Simulation summary

compound, symmetry, theory, result, lab value
SrGa2Te4 (strontium gallium telluride), I422, r2SCAN+rVV10, gap slope with pressure -108 meV/GPa; calculated gap slope with log volume 3.10 eV; calculated least direct gap slope with log volume 1.27 eV; hydrostatic bulk modulus 28.8 GPa, -
A-type yttrium oxide, -, r²SCAN, gap slope with pressure 14.4 meV/GPa; calculated gap slope with log volume -2.12 eV; hydrostatic bulk modulus 147 GPa, "Y2O3 (Ia-3): bulk modulus = 148.9 GPa (polycrystal, 99.7% dense, ultrasonic)"
Be4TeO7, F-43m, r²SCAN, gap slope with pressure 42.3 meV/GPa; calculated gap slope with log volume -8.53 eV; calculated least direct gap slope with log volume -8.53 eV; hydrostatic bulk modulus 201 GPa, -
beta-silver metavanadate, Cm, r²SCAN, gap slope with pressure -33.7 meV/GPa; calculated gap slope with log volume 2.61 eV; calculated least direct gap slope with log volume 2.56 eV; hydrostatic bulk modulus 77.5 GPa, -
CsTlB2H8, R-3m, r²SCAN, gap slope with pressure -55.9 meV/GPa; calculated gap slope with log volume 0.83 eV; calculated least direct gap slope with log volume 1.27 eV; hydrostatic bulk modulus 14.8 GPa, -
Cd2P3I, C2/c, r²SCAN, gap slope with pressure 20.3 meV/GPa; calculated gap slope with log volume -1.04 eV; calculated least direct gap slope with log volume -1.17 eV; hydrostatic bulk modulus 51.4 GPa, -
C16H10N4, C2, r2SCAN+rVV10, gap slope with pressure -127 meV/GPa; calculated gap slope with log volume 1.80 eV; calculated least direct gap slope with log volume 1.80 eV; hydrostatic bulk modulus 14.2 GPa, -
MgZn2O3 (magnesium zinc oxide), Cc, r²SCAN, gap slope with pressure 17.8 meV/GPa; calculated gap slope with log volume -2.51 eV; calculated least direct gap slope with log volume -2.51 eV; hydrostatic bulk modulus 141 GPa, -
AuV2O6 (gold vanadium oxide), P-1, r2SCAN+U, gap slope with pressure 5.8 meV/GPa; calculated gap slope with log volume -0.13 eV; calculated least direct gap slope with log volume 0.66 eV; log moment slope with log volume 0.06; hydrostatic bulk modulus 22.9 GPa, -
CrAlSbO6, P42nm, r2SCAN+U, gap slope with pressure 13.9 meV/GPa; calculated gap slope with log volume -3.25 eV; log moment slope with log volume 0.50; hydrostatic bulk modulus 234 GPa, -
MnGa2F6 (manganese gallium fluoride), C2/c, r2SCAN+U, gap slope with pressure -56.7 meV/GPa; calculated gap slope with log volume 1.53 eV; calculated least direct gap slope with log volume 1.55 eV; log moment slope with log volume 0.00; hydrostatic bulk modulus 27.0 GPa, -
Ca2MgSb2 (calcium magnesium antimonide), Cmc21, r2SCAN+rVV10, gap slope with pressure -246 meV/GPa; calculated gap slope with log volume 7.59 eV; calculated least direct gap slope with log volume 6.19 eV; hydrostatic bulk modulus 30.9 GPa, -